Crystal  Space group  Case  Method  Atomic volume [Å³/atom]  experiment
CrB-type nickel monoboride  -  under biaxial strain of +2% in the (001) plane  PBEsol  8.0  unstrained NiB (Cmcm): volume = 8.02 Å³/atom (diffraction)
AgBeF3  Cmc21  -  r²SCAN+rVV10  11.7  -
Zn2Al  P63/mmc  -  r2SCAN  15.1  -
Yb3S2F4  I4/mmm  -  PBE  15.9  volume = 15.48 Å³/atom (diffraction)
CsCuF4  I4/mcm  -  r2SCAN  19.7  -
Na (sodium)  Im-3m  under biaxial strain of +1% in the (110) plane  vdW-DF2  35.8  unstrained Na (Im-3m): volume = 37.98 Å³/atom (78 K, diffraction)
LuFeNiH6  F-43m  -  r2SCAN  7.3  -
InSiI5  C2/c  -  r²SCAN+rVV10  45.3  -